Simulation summary

CsRe3O6F10 (P-1) by r²SCAN with independent particles and HSE06's gap, at long wavelengths → static birefringence Δn (IPA) 0.178, zero-frequency IPA refractive index n(0) 1.71
Mn3WO6 (R-3) by r²SCAN+U with independent particles and r²SCAN+U's gap, at long wavelengths → static birefringence Δn (IPA) 0.016, zero-frequency IPA refractive index n(0) 2.33
Ga5As5H5I2BrCl2 (Pmn21) by r²SCAN with independent particles and HSE06's gap, at long wavelengths → static birefringence Δn (IPA) 0.190, zero-frequency IPA refractive index n(0) 2.33
CdSiP2 chalcopyrite by r²SCAN with independent particles and HSE06's gap, at long wavelengths → static birefringence Δn (IPA) 0.042, zero-frequency IPA refractive index n(0) 3.02 [lab value: size of the birefringence = 0.051 (chalcopyrite, at 2066 nm, 300 K), refractive index = 3.16 (at 1067 nm, in the basal plane, quoted index for the OPO signal beam)]